## Zn2Hg2SSe3 (R3m)
r2SCAN meta-GGA results
V/N: 25.2 Å³/atom

## C18H12N2Te2 (C2)
r2SCAN+D3(BJ) results
V/N: 11.3 Å³/atom

## Mn5Ge3B (P63/mcm)
r2SCAN meta-GGA results
V/N: 12.4 Å³/atom

## tetragonal NiTiMg (P4/nmm)
PET-OMat-S (machine-learned potential) results
V/N: 15.9 Å³/atom

## CsCl-type MnNi, +1% uniaxial strain along [001]
MEAM (force field) results
V/N: 11.6 Å³/atom
lab value: unstrained MnNi (Pm-3m): volume = 13.23 Å³/atom (diffraction)

## monoclinic Ga3Cu2Y2 (C2/m)
r2SCAN meta-GGA results
V/N: 18.1 Å³/atom

## RbRhNp2S4 (Cmcm)
r2SCAN meta-GGA results
V/N: 24.0 Å³/atom

## orthorhombic PdNb2Ta4Te (Cmcm)
DFT (PBEsol) results
V/N: 18.9 Å³/atom

## cubic Bi3Au4Sr4Sb (P-43m)
r2SCAN meta-GGA results
V/N: 29.9 Å³/atom

## B1 yttrium bismuthide
r2SCAN+rVV10 results
V/N: 31.1 Å³/atom

## In6AlGaAs8 (Amm2)
r2SCAN meta-GGA results
V/N: 26.9 Å³/atom

## rhombohedral Zr2S3Cl (R-3m)
r2SCAN meta-GGA results
V/N: 23.4 Å³/atom

## 1T-NbSe2 (P-3m1)
HSE06+D3(BJ) results
V/N: 19.9 Å³/atom
lab value: NbSe2 (P-6m2): volume = 21.56 Å³/atom (diffraction)

## triclinic CuClI (P-1), P-1 order with 62% unlike pairs
DFT (PBEsol) results
V/N: 27.2 Å³/atom

## tetragonal Zn2MnSrBaAs2O2 (I4mm)
r2SCAN meta-GGA results
V/N: 18.5 Å³/atom

## hexagonal Ga2Sc (P6/mmm)
MACE-MPA-0 (machine-learned potential) results
V/N: 17.9 Å³/atom
lab value: Ga2Sc (Imma): volume = 18.06 Å³/atom (diffraction)